Shear modulus, by material and method

face-centered cubic Pb
- calculated, revPBE+D3: 13.9 GPa
- calculated, DFT-HSE06: 12.9 GPa
- calculated, DFT (LDA): 12.88 GPa
- measured: 5.5 GPa (fcc)
- measured: 5.4 GPa

FeAl2O4 (Fd-3m)
- calculated, DFT-HSE06: 86.7 GPa
- calculated, DFT-r2SCAN: 84 GPa
- calculated, DFT-PBEsol: 76.4 GPa
- measured: 84.5 GPa (single crystal, MHz ultrasonics)
- measured: 84 GPa (hercynite spinel)
- measured: 83.95 GPa (spinel, 298 K, Hill average from single-crystal constants, ultrasonic pulse)

Ca3Al2Si3O12 (Ia-3d)
- calculated, DFT-PBEsol: 101 GPa
- calculated, DFT-HSE06: 107 GPa
- calculated, DFT (LDA): 108 GPa
- measured: 106.9 GPa (grossular garnet, 300 K)

tetragonal Mo5Si3 (I4/mcm)
- calculated, DFT-PBEsol: 130 GPa
- calculated, DFT-r2SCAN: 131 GPa
- calculated, r2SCAN+rVV10: 134 GPa
- measured: 126 GPa (single crystal, average of single-crystal elastic constants)